First-principles data

1. P8S19 [R3, rhombohedral]: r2SCAN+D4 mass density 1.78 g cm⁻³
2. sodium hexabromorhenate [Fm-3m, cubic]: r2SCAN+rVV10 mass density 4.50 g cm⁻³, E_coh 3.07 eV per atom
3. gamma-zirconium monohydride: PBE cell volume per atom 13.1 Å3/atom [observed: volume = 13.01 Å³/atom (diffraction)]
4. BaB2O3F2 [P321, trigonal]: HSE06 theoretical minimum vertical gap between the valence and conduction bands 9.07 eV
5. delafossite copper aluminum oxide [R-3m, rhombohedral], under biaxial strain of -3% in the (0001) plane, other dimensions fixed: PBEsol ΔE vs. the undeformed cell 23.58 meV/atom, average in-plane stress (tensile positive) -13.11 GPa
6. ZnHgCs2Cl6 [Fm-3m, cubic]: HSE06 theoretical minimum vertical gap between the valence and conduction bands 1.63 eV
7. GaInAs2 [Pmc21, orthorhombic]: PBEsol cell volume per atom 25.3 Å3/atom
8. rhombohedral lanthanum aluminate: PBEsol theoretical VBM–CBM gap 3.96 eV [observed: band gap = 5.6 eV (perovskite)]
9. Mg2BaSb2 [P-3m1, trigonal]: PET-OMAD-S (machine-learned potential) VRH shear modulus G 23.49 GPa, modulus of elasticity (Hill average) 58.18 GPa, stiffness matrix element C11 68.53 GPa, stiffness matrix element C12 21.26 GPa, stiffness matrix element C13 23.09 GPa, stiffness matrix element C33 61.92 GPa
10. Tl2Ba2CuO6 [I4/mmm]: PBEsol mass density 8.16 g cm⁻³, density of states at the Fermi energy 0.12 per eV per atom [observed: density = 8.06 g/cm³]
11. fluorite-type copper dialuminide: r2SCAN electronic density of states near the Fermi level (within about 0.2 eV) 0.263 states/eV per atom, average Fermi velocity 11.94 10⁵ m/s
12. Rh2AgNaO4 [P2/m, monoclinic]: r2SCAN mass density 7.32 g cm⁻³, decomposition energy (negative if stable) 112 meV/atom, E_coh 4.22 eV per atom
13. Rh3AsTe3 [Cm], no spin: r2SCAN mass density 8.73 g cm⁻³, E_coh 4.13 eV per atom, density of states at the Fermi energy 0.371 per eV per atom
14. Heusler FeRu2Si: PBE cell volume per atom 12.9 Å3/atom
15. MoSi3C4 [P3m1, trigonal]: PET-OMAD-S (machine-learned potential) stiffness matrix element C44 83.93 GPa, isotropic Poisson ratio (VRH) 0.272, polycrystalline longitudinal sound velocity 9.179 km/s, polycrystalline transverse sound velocity 5.137 km/s, Debye characteristic temperature from elastic data 767.6 K
16. PdCs2I4 [I4/mmm, tetragonal]: r2SCAN+rVV10 net spin moment 0.00 μ_B/atom
17. scheelite-type zirconium silicate: HSE06 theoretical minimum vertical gap between the valence and conduction bands 6.14 eV, mass density 5.19 g cm⁻³, decomposition energy (negative if stable) 78 meV/atom [observed: density = 5.19 g/cm³ (scheelite type)]
18. Ba2NaCsI4 [P21/c, monoclinic]: r2SCAN+rVV10 mass density 4.41 g cm⁻³, decomposition energy (negative if stable) 58 meV/atom, E_coh 3.09 eV per atom
19. RuCuTi2 [P4/mmm], on the lattice of RuCuAl2: revPBE electronic density of states near the Fermi level (within about 0.2 eV) 0.868 states/eV per atom, average Fermi velocity 2.835 10⁵ m/s
20. CdAs2O6 [P-31m]: PBEsol lowest optical-branch frequency at the BZ center (negative for an imaginary mode) 130.4 1/cm, Tr(κL)/3 at 300 K 9.922 W/m-K, lattice thermal conductivity κ⊥ (normal to c) at 300 K 12.22 W/m-K, lattice thermal conductivity in the c direction at 300 K 5.329 W/m-K, average lattice thermal conductivity of the isotopically pure crystal at 300 K 10.05 W/m-K
21. GaIn2Cu3 [P6/mmm, hexagonal]: r2SCAN net spin moment 0.00 μ_B/atom
22. K3NaS4O6 [P-3m1, trigonal]: HSE06 optical permittivity ε_opt 2.34, wavenumber of the lowest optical phonon at the Γ point -55 1/cm, wavenumber of the highest vibrational mode at the Brillouin zone center with TO–LO splitting 1195 1/cm
23. CrRh [Pmma]: r2SCAN net spin moment 0.00 μ_B/atom
24. GaLiF3 [P-1, triclinic], temperature: 300: r2SCAN Γ_4ph/Γ_total of heat-carrying phonons at 300 K (r2SCAN, BTE) 20 %, κ-weighted median phonon MFP (r2SCAN, BTE, 300 K) 7.9 nm
25. Sb4Br3 [P-3, trigonal]: r2SCAN+D4 theoretical VBM–CBM gap 1.14 eV
26. half-Heusler NiHfSi: PBE hole effective mass mh* harmonically averaged over directions 0.673 m₀, VRH shear modulus G 87.14 GPa, modulus of elasticity (Hill average) 220.2 GPa, stiffness matrix element C11 269.7 GPa, stiffness matrix element C12 97.94 GPa
27. Zr2HfN3 [P-3m1]: PBE cell volume per atom 12.0 Å3/atom
28. Ru6SrBAs3 [P-6m2, hexagonal]: PBE cell volume per atom 15.1 Å3/atom
29. MoNb [Pm-3m, cubic]: PBEsol electronic density of states near the Fermi level (within about 0.2 eV) 0.572 states/eV per atom, VRH shear modulus G 86.50 GPa, modulus of elasticity (Hill average) 231.0 GPa, stiffness matrix element C11 401.7 GPa, stiffness matrix element C12 150.0 GPa, stiffness matrix element C44 67.04 GPa
30. ZnHg2Te3 [Imm2, orthorhombic], (010) surface plane, t_film = 20.6 Å: PBE theoretical lowest direct band-gap energy E_dir 0.361 eV
31. GeBrF [Pnma]: r2SCAN heat of formation -1.33 eV per atom
32. Ca2CuAsF2 [P63/mmc]: r2SCAN net spin moment 0.00 μ_B/atom